Computed values

| Compound | Space group | System | Method | Remark | Result | measured |
|---|---|---|---|---|---|---|
| monoclinic SrMn3O(PO4)3 | P21/m | - | hybrid DFT (HSE06) | - | computed bandgap 2.42 eV | - |
| triclinic C14H24F4N4Ti | P-1 | - | r2SCAN+rVV10 | - | mean net atomic charge of N from Bader analysis -1.34 e; mean net atomic charge of H from Bader analysis 0.06 e; mean net atomic charge of Ti from Bader analysis 2.41 e; mean net atomic charge of C from Bader analysis 0.31 e; mean net atomic charge of F from Bader analysis -0.71 e | - |
| rhombohedral Y3Ag3SnSe8 | R-3m | platinum substitutional on silver (Pt_Ag), 1-in-6 replacement | DFT (PBEsol) | - | density of states within about 0.4 eV of the Fermi energy 0.167 states/eV per atom | - |
| β-tungsten monoboride | Cmcm | - | DFT (PBEsol) | - | atomic volume 10.3 Å³/atom | WB (I41/amd): volume = 10.27 Å³/atom (diffraction) |
| tetragonal Ta4IrSi3 | I4/mcm | - | DFT (PBEsol) | - | theoretical density 13.71 g/cm3; energy relative to competing phases 78 meV/atom; total density of states (TDOS) at EF 0.57 per eV per atom | - |
| trigonal BaSiTeO6 | P-31c | - | DFT (r2SCAN) | - | mean net atomic charge of Ba from Bader analysis 1.71 e; mean net atomic charge of Si from Bader analysis 3.31 e; mean net atomic charge of Te from Bader analysis 3.42 e; mean net atomic charge of O from Bader analysis -1.41 e | - |
| rhombohedral CsCu2SbCl6 | R-3 | - | hybrid DFT (HSE06) | - | computed smallest valence-to-conduction band separation at the same k-point 3.50 eV; bandgap calculated with spin–orbit coupling (SOC) 3.15 eV; computed direct band gap with SOC 3.29 eV | - |
| a-Hf0.59Ti0.31Si0.1O2 | - | - | r2SCAN+rVV10 | a learned potential made the glass; this method failed its lab check; its conductivities tend to be low | thermal conductivity at 300 K from Allen-Feldman theory 0.818 W/m·K; coefficient of thermal diffusivity at 300 K 0.329 mm²/s | - |
| monoclinic FeHg2SeTe2 | C2/m | - | hybrid DFT (HSE06) | - | net magnetic moment μ 0.04 μB per atom | - |
| Sc3ZrAl8 | P3m1 | - | DFT (r2SCAN) | - | scandium 3d occupation number per atom 1.9; EF-referenced center of mass of the occupied Sc 3d partial DOS -1.45 eV; zirconium 4d occupation number per atom 3.2; EF-referenced center of mass of the occupied Zr 4d partial DOS -1.64 eV; aluminum 3p occupation number per atom 2.4; EF-referenced center of mass of the occupied Al 3p partial DOS -3.47 eV | - |
| orthorhombic Ba2FeInO5 | Cmc21 | temp. 300 K | r2SCAN+U | - | κ-weighted median phonon group velocity for transport along the most conductive direction 1.7 km/s; median phonon scattering time for heat-carrying modes in the direction of best heat conduction 5.4 ps | - |
| trigonal HgTe (mercury(II) telluride) | P3221 | arsenic substitutional on mercury (As_Hg), 1-in-12 replacement | rVV10 | - | computed highest occupied to lowest unoccupied eigenvalue gap 0.000 eV | - |
| orthorhombic Li3CrO4 (lithium chromate(V)) | P212121 | - | r2SCAN+U | - | Cr–O nearest-neighbor distance 1.70 Å; Li–O nearest-neighbor distance 1.92 Å | - |
| tetragonal Pd6NiSn | P4/mmm | - | SOGGA | doubtful: the average over energy may be far from the value at the Fermi level itself, and can even change the other way | density of states within about 0.4 eV of the Fermi energy 1.319 states/eV per atom | - |
| orthorhombic CaY2AgAu2In3 | Amm2 | - | DFT (r2SCAN) | - | formation energy from the elements -0.73 eV per atom | - |
| trigonal CsTa3O6(SeO3)2 | P-3m1 | single point on the r2SCAN geometry | HLE17 | - | computed bandgap 2.80 eV | - |